DFT results

F-43m ZnSe(110) on Im-3 IrP3(110)
functional: r2SCAN+rVV10 with HSE06 band edges
valence band discontinuity ΔE<sub>v</sub> (positive if higher in ZnSe): -1.57 eV
conduction band discontinuity ΔE<sub>c</sub> (positive if higher in ZnSe): 0.0743 eV

monoclinic O<sub>3</sub>SnZn (C2/m)
functional: r²SCAN
effective mass of electrons: 0.25 m_e

monoclinic Li<sub>2</sub>PaPb<sub>3</sub>S<sub>6</sub> (C2/m)
functional: r²SCAN
electron effective mass along [10−1]: 0.84 m_e
electron effective mass m<sub>e</sub>* at 2° to [101]: 1.8 m_e
electron effective mass along [010]: 2.1 m_e

Y6InTe5 (C2/m)
functional: r2SCAN+rVV10
absorptive part ε<sub>2</sub> of the interband dielectric function averaged from 800 to 2500 nm: 6.4

alpha-Zn3P2 (P42/nmc), on the r2SCAN structure
functional: G0W0@r2SCAN
computed band-gap energy: 1.25 eV
lab value: band gap = 1.5 eV (tetragonal, direct)

rhombohedral Cu<sub>2</sub>PdSn<sub>4</sub> (R-3m)
functional: SevenNet-0 (machine-learned potential)
remark: without LO-TO splitting
highest optical phonon frequency at Γ: 181 cm⁻¹

(110)-oriented tetragonal AuMg<sub>2</sub>Sn surface (P4/mmm), film thickness 11.5 Å
functional: HSE03+SOC
vacuum work function: 4.03 eV

monoclinic Cm<sub>2</sub>OS<sub>2</sub> (P2<sub>1</sub>/c)
functional: r²SCAN
formation energy relative to the convex hull: 7 meV/atom
E<sub>coh</sub>: 6.02 eV per atom
theoretical density: 9.18 g cm⁻³
M<sub>tot</sub>: 0.00 μB per formula unit
ΔE<sub>f</sub> with SOC: -2.734 eV per atom

MoO3 (Im-3), no spin
functional: r2SCAN+U
theoretical density: 4.73 g cm⁻³
lab value: MoO3 (orthorhombic, Pnma): density = 4.6 g/cm³

orthorhombic Al<sub>2</sub>Ba<sub>3</sub>F<sub>12</sub> (Pnnm), S<sub>F</sub> defect, on the 4g position, fractional coordinates 0.04, 0.86, 0
functional: r2SCAN with HSE06 band edges
remark: further charges may be stable
zero-phonon energy for hole capture at a centre of charge -1: 4.95 eV
lattice relaxation energy for hole capture by the -1 charge state: 1.29 eV
mean energy of the phonons coupled to hole capture by a centre of charge -1: 34 meV
Huang–Rhys factor S (lower bound, hole capture, q = -1): 37.7
classical energy barrier for hole capture by multiphonon emission at charge -1: 2.59 eV
luminescence band maximum for radiative capture of a hole by the defect with charge -1: 3.66 eV

hexagonal InScY (P6<sub>3</sub>/mmc)
functional: r²SCAN
ε<sub>2</sub>^inter(0.5 eV): 20
ε<sub>2</sub>^inter(0.75 eV): 20
ε<sub>2</sub>^inter(1 eV): 26
ε<sub>2</sub>^inter(1.25 eV): 29
ε<sub>2</sub>^inter(1.5 eV): 25
ε<sub>2</sub>^inter(2 eV): 15

monoclinic Al<sub>3</sub>Mo (C2/m)
functional: HSE06 + SOC
Seebeck coefficient S of the undoped material at 300 K along the principal axis of lowest conductivity: 257 μV K⁻¹
Seebeck coefficient S of the undoped material at 600 K along the principal axis of lowest conductivity: 147 μV K⁻¹
Seebeck coefficient S of the undoped material at 900 K along the principal axis of lowest conductivity: 70 μV K⁻¹

tetragonal SiTeZr (P4/nmm), CB electrons
functional: r2SCAN + SOC
remark: The undoped crystal's own electrons and holes change the coefficient by 10 μV/K or more up to 10²¹ per cm³ at 300 K, up to 10²¹ at 600 K and up to 10²¹ at 900 K, and the second set's often at heavier doping and lower temperature too. Those values hang on the overlap, and on giving electrons and holes the same relaxation time. r2SCAN can close a real gap. HSE06 gives these bands no gap
thermoelectric power at 900 K and a carrier density of 1e+18 cm⁻³: -8 μV K⁻¹
thermoelectric power at 900 K and a carrier density of 1e+19 cm⁻³: -8 μV K⁻¹
thermoelectric power at 900 K and a carrier density of 1e+20 cm⁻³: -8 μV K⁻¹

triclinic GeIn<sub>2</sub>S<sub>5</sub> (P1)
functional: SCAN
remark: doubtful: it includes the strain energy of another functional's geometry
ΔE<sub>f</sub>: -0.50 eV per atom

orthorhombic CaF<sub>5</sub>Ni (Immm)
functional: GGA-PBEsol
remark: doubtful: it relaxed to a cell whose proportions differ from the given one's by over 8%
atomic volume: 13.6 Å³ per atom

CdMgSe (Cd fraction 0.75)/In<sub>0.125</sub>Al<sub>0.75</sub>Ga<sub>0.125</sub>As<sub>0.0625</sub>P<sub>0.0625</sub>Sb<sub>0.875</sub> interface grown on GaSb(110)
functional: HSE06 + SOC
valence band discontinuity ΔE<sub>v</sub> (positive if higher in Cd<sub>0.75</sub>Mg<sub>0.25</sub>Se): -1.46 eV
computed bandgap of Cd<sub>0.75</sub>Mg<sub>0.25</sub>Se: 1.81 eV
computed bandgap of In<sub>0.125</sub>Al<sub>0.75</sub>Ga<sub>0.125</sub>As<sub>0.0625</sub>P<sub>0.0625</sub>Sb<sub>0.875</sub>: 1.37 eV

orthorhombic ordered HgS<sub>0.75</sub>Se<sub>0.25</sub> (Pmn2<sub>1</sub>)
functional: Stillinger-Weber (force field)
atomic volume: 25.8 Å³ per atom

thortveitite-type As<sub>2</sub>Mg<sub>2</sub>O<sub>7</sub> (C2/m)
functional: r2SCAN shifted to the HSE06 gap
static refractive index n(0): 1.70
optical dielectric constant: 2.90
refractive index n (λ = 589 nm): 1.72
birefringence in the long-wavelength limit: 0.017
birefringence value (Δn) at λ = 589 nm: 0.018
ν<sub>d</sub>: 56

trigonal ordered TiS<sub>0.5</sub>Se<sub>0.5</sub>Te (P3m1)
functional: DFT-LDA
atomic volume: 21.9 Å³ per atom

SrAl4O7 (C2/c), at 300 K
functional: r²SCAN
phonon thermal conductivity: 8.4 W/mK
monoisotopic lattice thermal conductivity: 8.4 W/mK
phonon thermal conductivity κ<sub>ph</sub> in grains of size 100 nm: 5.4 W/mK
lattice thermal diffusivity: 3.9 mm²/s
volumetric heat capacity at constant volume: 2.13 MJ/(m³ K)
heat-capacity-weighted anharmonic linewidth (% of frequency): 1.1

tetragonal Dy<sub>5</sub>Ni<sub>2</sub>Sb (I4/mcm)
functional: r²SCAN
B<sub>0</sub>: 69 GPa

orthorhombic CrIr<sub>4</sub>V<sub>3</sub> (Cmmm)
functional: r²SCAN
ε′(633 nm): 9.7
absorptive part ε<sub>2</sub> of the complex permittivity for 633 nm light: 36

tetragonal AgLiO<sub>4</sub>Sr<sub>2</sub> (P4/mmm), neutral O<sub>i</sub> defect, cell size N<sub>atoms</sub> = 32
functional: r²SCAN
greatest distance moved by any host atom: 0.292 Å

monoclinic AsNb<sub>2</sub>Rb<sub>3</sub>Se<sub>11</sub> (Cc)
functional: PBE0
atomic volume: 31.3 Å³ per atom
lab value: volume = 29.12 Å³/atom (diffraction)